DFT results

r2SCAN run on Ac2MgO4 in I4/mmm finished: average volume per atom = 14.7 A^3/atom
r2SCAN run on FeAs2 in Pnnm, No. 58, [100] axis strained uniaxially by -1.5% finished: average volume per atom = 14.9 A^3/atom; vs measured: unstrained FeAs2 (Pnnm): volume 15.19 Å³/atom (diffraction)
PBE run on cubic AlAs finished: average volume per atom = 23.5 A^3/atom; vs measured: volume 22.67 Å³/atom (diffraction)
Buckingham (force field) run on bronze-phase TiO2 finished: average volume per atom = 11.9 A^3/atom; vs measured: TiO2 (P42/mnm): volume 10.40 Å³/atom (diffraction)
r2SCAN+rVV10 run on BaAc3Au4 in Pm finished: average volume per atom = 30.4 A^3/atom
r2SCAN run on ScAuC in P63mc, No. 186 finished: average volume per atom = 15.1 A^3/atom
r2SCAN run on Li3Ge in R-3m, No. 166 finished: average volume per atom = 15.1 A^3/atom
vdW-DF2 run on AlInN2 in R-3m, No. 166 finished: average volume per atom = 11.6 A^3/atom
LDA run on cubic CdTe finished: average volume per atom = 33.6 A^3/atom; vs measured: volume 34.01 Å³/atom (diffraction)
r2SCAN+D4 run on ScCO3(OH) in P-1, No. 2 finished: average volume per atom = 13.2 A^3/atom
PET-MAD-S 1.6 (machine-learned potential) run on GaAl2P2As in I-4m2 finished: average volume per atom = 21.2 A^3/atom
r2SCAN run on HfSiC2 in R3m, No. 160 finished: average volume per atom = 13.1 A^3/atom